compound	symmetry	system	functional	result	observed
rock-salt VN	-	-	PET-OMat (a learned potential that was trained on PBE), at its own relaxed structure and not DFT's	heat of formation -0.98 eV per atom	formation enthalpy -217.1 kJ/mol (combustion calorimetry)
CuGa6Sb7Te8Cl24	P-1	-	r²SCAN+rVV10	hole eff. mass (4° from [110]) 12 m0; hole eff. mass (8° from [1−10]) 45 m0	-
CaAgAsO4	Cmcm	at a temperature of 300 K	r2SCAN	cubic anharmonic force as a percentage of the harmonic force at classical thermal displacements 18; Γ_4ph as a percentage of Γ_total for heat-carrying phonons 17; percentage of κ_lat carried by phonon coherences 15	-
NaInNpBr6	P-31c	-	r²SCAN+rVV10	hole eff. mass (ab plane) 0.96 m0; m_h* (∥ c) 0.66 m0	-
TeS4O14	P2_1/c	-	r²SCAN+D4	bulk elastic modulus 18 GPa	-
Ba5Al5Ge	P-6m2	-	r2SCAN	reflectance at 450 nm 49 %; reflectance at 550 nm 50 %; reflectance at 633 nm 51 %; reflectance at 650 nm 51 %	-
ordered Hg0.5Cd0.5Te	P3m1	Cd antisite on the Hg site (Cd_Hg), at the defect's most favorable μ limit	r²SCAN+rVV10 with HSE06 band edges	defect formation energy of the +2 charge state for E_F at the valence band edge 0.99 eV; defect formation energy of the 0 charge state for E_F at the valence band edge 0.00 eV	-
hexagonal CaIn2P2(0001)/cubic InP(111)B heterostructure, lattice match 2	-	-	r²SCAN+rVV10 with HSE06 band edges	valence band offset ΔE_v (positive if lower in the substrate) 0.588 eV; conduction band offset ΔE_c (positive if lower in the substrate) 0.347 eV	-
cubic Na3Sb	Fm-3m	+1% axial strain in the [001] direction	vdW-DF3-opt1	E(ε) − E(0) 0.074 meV/atom; σ_uniaxial (tensile > 0) 0.092 GPa	-
NbSBr3	C2/c	-	r²SCAN+rVV10	mean Nb Bader volume 12.7 Å^3; mean S Bader volume 24.0 Å^3; mean Br Bader volume 33.7 Å^3	-
SrU(BO3)2	R-3	-	r²SCAN+U	uranium site moment 1.71 μB	-
RbPuSnS3	P2_1/m	-	r²SCAN+rVV10 shifted to the HSE06 gap	calculated E_onset − E_g 0.10 eV; photon energy at which the direct absorption coefficient reaches 10 μm⁻¹ 2.83 eV; linear absorption coefficient (direct transitions, 589 nm) 3.3 per μm; η_max of an ideal 0.5 μm thick solar cell (direct transitions only) 25.3 %	-
Sr4PdAg2	C2/m	-	r2SCAN	nearest-neighbour Ag–Ag distance 2.87 angstrom; shortest Sr–Pd bond length 3.02 angstrom	-
PbZrO3	P21/c	electrons	HSE06 + SOC	thermoelectric power (TEP) at 300 K with doping of 1e+18 per cubic centimetre -618 μV K⁻¹; thermoelectric power (TEP) at 300 K with doping of 1e+19 per cubic centimetre -420 μV K⁻¹; thermoelectric power (TEP) at 300 K with doping of 1e+20 per cubic centimetre -230 μV K⁻¹; thermoelectric power (TEP) at 300 K with doping of 1e+21 per cubic centimetre -74 μV K⁻¹	-
Y3Mg3Zn2Ga	P-62m	-	r2SCAN	spectral position of the reflectivity minimum 400 nm; R at the reflectance dip 51 %	-
La3CuAl3Ge2	P-62m	-	r2SCAN	electronic DOS at the Fermi energy 0.48 per eV per atom	-